At the r²SCAN, harmonic level, Ag$_3$Sb (P6$_3$/mmc, no. 194) shows an upper edge divided by lower edge of the lowest-frequency gap in the r2SCAN phonon spectrum (set to 1 without a gap) of 1, a zero-point energy E$_{ZP}$ from r2SCAN phonons of 15.4 meV per atom and a r2SCAN vibrational entropy at 298 K of 199.6 J/(mol K). In the lab, Ag3Sb (Pmm2) shows a standard entropy of 195.9 J/(mol K) (298.15 K, solid-state galvanic cell).
At the r2SCAN level, ScRu$_6$Ga$_5$ (Immm, no. 71) shows a formation energy relative to the convex hull of 0.0 meV per atom, an atomisation energy per atom of 5.09 eV/atom, a density of states at the Fermi energy of 0.73 per eV per atom, a band-structure Sommerfeld coefficient γ$_{band}$ of 20.8 mJ/(mol K²) and a D$_{calc}$ of 9.92 g/cm3.
According to r2SCAN, YAuGa (P6$_3$/mmc, no. 194) has a formation energy relative to the convex hull of 36 meV per atom, an atomisation energy per atom of 4.35 eV/atom, a density of states at the Fermi energy of 0.40 per eV per atom, a band-structure Sommerfeld coefficient γ$_{band}$ of 2.85 mJ/(mol K²), a D$_{calc}$ of 9.46 g/cm3 and a formation enthalpy with spin-orbit coupling of -0.912 eV/atom.
At the r2SCAN level, Nb$_2$CoAl$_3$ (P6$_3$/mmc, no. 194) shows a formation energy relative to the convex hull of 0.0 meV per atom, an atomisation energy per atom of 5.20 eV/atom, a density of states at the Fermi energy of 0.63 per eV per atom, a band-structure Sommerfeld coefficient γ$_{band}$ of 8.88 mJ/(mol K²) and a D$_{calc}$ of 6.10 g/cm3.
At the PBEsol+DMFT level, cubic BaNbO$_3$ shows an electronic specific heat coefficient C$_{el}$/T of 4.400 mJ/(mol K²).
According to r2SCAN, hexagonal MnFeP (P$\bar{6}$2m, no. 189) has a formation energy relative to the convex hull of 0.0 meV per atom, an atomisation energy per atom of 4.30 eV/atom, a density of states at the Fermi energy of 0.26 per eV per atom, a band-structure Sommerfeld coefficient γ$_{band}$ of 1.86 mJ/(mol K²) and a D$_{calc}$ of 6.83 g/cm3.
At the r²SCAN+rVV10 level, WMoTeS3 (P3m1) shows a formation energy relative to the convex hull of 65 meV per atom, an atomisation energy per atom of 5.07 eV/atom, a density of states at the Fermi energy of 0.06 per eV per atom, a band-structure Sommerfeld coefficient γ$_{band}$ of 0.78 mJ/(mol K²), a D$_{calc}$ of 7.06 g/cm3 and a formation enthalpy with spin-orbit coupling of -0.703 eV/atom.
At the r2SCAN level, Ti$_2$Pd$_3$In (P$\bar{3}$m1, no. 164) shows a formation energy relative to the convex hull of 22 meV per atom, an atomisation energy per atom of 4.59 eV/atom, a density of states at the Fermi energy of 0.87 per eV per atom, a band-structure Sommerfeld coefficient γ$_{band}$ of 12.36 mJ/(mol K²) and a D$_{calc}$ of 9.00 g/cm3.
According to PBEsol+DMFT, TiCo$_2$Pt (P4/mmm, no. 123) (-2.25% biaxial strain in the (001) plane, other dimensions held) has an electronic specific heat coefficient C$_{el}$/T of 13.992 mJ/(mol K²).
According to a learned potential, harmonic, on a structure that the potential relaxed and DFT didn't, 2H-molybdenum(IV) selenide (MoSe2) has an upper-to-lower edge frequency ratio of the lowest phonon band gap (machine-learning potential, 1 if no gap) of 1.15, an E$_{ZP}$ (ML potential) of 38.6 meV per atom and a harmonic lattice entropy at 298 K from ML force field phonons of 85.5 J/(mol K). As measured, MoSe2 (P63/mmc) has a standard entropy of 89.1 J/(mol K) (298.15 K, low-temperature heat capacity).
At the r²SCAN+U level, CoV5O12 (P1) shows a lattice vibrational entropy at 50 K of 25 J/(mol K), a lattice vibrational entropy at 100 K of 92 J/(mol K), a lattice vibrational entropy at 200 K of 236 J/(mol K), a lattice vibrational entropy at 298 K of 355 J/(mol K), a lattice vibrational entropy at 600 K of 617 J/(mol K) and a lattice vibrational entropy at 1000 K of 832 J/(mol K).
At the r²SCAN+rVV10 level, LaYIn2Se4 (P2/m) shows a lattice vibrational entropy at 50 K of 72.8 J/(mol K), a lattice vibrational entropy at 100 K of 168.0 J/(mol K), a lattice vibrational entropy at 200 K of 292.0 J/(mol K), a lattice vibrational entropy at 298 K of 368.8 J/(mol K), a lattice vibrational entropy at 600 K of 506.4 J/(mol K) and a lattice vibrational entropy at 1000 K of 608.0 J/(mol K).